{"compound": "Mn₃Pt₂Te₆I₂", "space_group": "P-3m1, #164", "method": "r2SCAN+rVV10", "density [g/cm3]": 6.94, "energy relative to competing phases [meV/atom]": 58, "cohesive energy per atom [eV per atom]": 3.62}
{"compound": "CrHfF6", "space_group": "I4/mmm", "method": "r2SCAN+U", "volume per atom [A^3/atom]": 17.3}
{"compound": "zinc nitride fluoride", "space_group": "P2₁2₁2₁, #19", "method": "r2SCAN+rVV10", "total magnetic moment per atom [μB per atom]": 0.00}
{"compound": "vacancy-ordered double perovskite cesium hexachlorostannate(IV)", "measured": "volume 30.78 Å³/atom (diffraction)", "method": "r2SCAN meta-GGA", "volume per atom [A^3/atom]": 31.8}
{"compound": "Hg impurity in 1000-nm-thick Ga₁₉In₁₇N₃₆ with a doping concentration of 3 × 10¹⁶ cm⁻³", "method": "VASP (PBE+U)", "Et − Ev [eV]": 0.7167, "Voc [V]": 1.34}
{"compound": "intermetallic ZrPt₂Zn (110) surface", "space_group": "Fm-3m, #225", "method": "r2SCAN meta-GGA", "specific surface energy [J m-2]": 1.45}
{"compound": "chromium(I) hydride", "space_group": "P6₃/mmc, #194", "method": "r2SCAN meta-GGA", "density [g/cm3]": 5.66, "cohesive energy per atom [eV per atom]": 2.87, "electronic density of states at the Fermi level N(EF) [per eV per atom]": 0.33}
{"compound": "plumbic chloride", "space_group": "P-6m2, #187", "method": "DFT (PBE)", "density [g/cm3]": 3.12, "energy relative to competing phases [meV/atom]": 61, "cohesive energy per atom [eV per atom]": 2.40}